Simulation summary

Zr2CoRh in P21/m
functional: r²SCAN
energy of formation: -0.53 eV/atom

NaSrLaF₆ in P3
functional: r²SCAN
energy of formation: -4.09 eV/atom

Nb₃WSe₈ in Cm, nanosheet, 1-layer-thick film
functional: HSE06+D3(BJ)
remark: doubtful: it includes the strain energy of another functional's geometry
energy of formation: -0.69 eV/atom

lithium nickelate (LiNiO₂) in C2/m
functional: r2SCAN+U
energy of formation: -1.48 eV/atom
experimental value: LiNiO2 (R-3m): formation enthalpy -593.2 kJ/mol (powder, 298 K, high-temperature oxide melt drop solution calorimetry)

Cd2SnSiAs4 in I-4
functional: r2SCAN+rVV10
energy of formation: -0.18 eV/atom

La2Zr2O7 in Fd-3m
functional: r²SCAN
energy of formation: -3.80 eV/atom
experimental value: formation enthalpy -4102 kJ/mol, or -3.865 eV/atom (powder, 298 K, high-temperature oxide melt drop solution calorimetry)

Mg₁₄AgIn in P4/mmm
functional: r²SCAN
energy of formation: -0.03 eV/atom

Ag₂SnBiTe₄ in Imma, Imma-ordered, unlike-pair fraction 62%
functional: r²SCAN
energy of formation: -0.13 eV/atom

ScPtGaAl in Cmc2₁
functional: optB88-vdW
remark: doubtful: it includes the strain energy of another functional's geometry
energy of formation: -0.94 eV/atom

Ca₄C₃ in R3̄
functional: r²SCAN
energy of formation: -0.06 eV/atom

NaLi₂TcO₄ in I4̄2m
functional: r²SCAN
energy of formation: -1.87 eV/atom

Ce3Pd5Si in Imma
functional: r²SCAN
energy of formation: -0.87 eV/atom

Sc₄AsSe₂ in Cmcm
functional: r²SCAN
energy of formation: -1.45 eV/atom

Na₄InRh₃O₈ in R3̄m
functional: r²SCAN
energy of formation: -1.47 eV/atom

YSn₂N₃ in P3̄m1
functional: HSE
energy of formation: -0.02 eV/atom

Th₆AsS₄ in C2/m
functional: r²SCAN
energy of formation: -1.70 eV/atom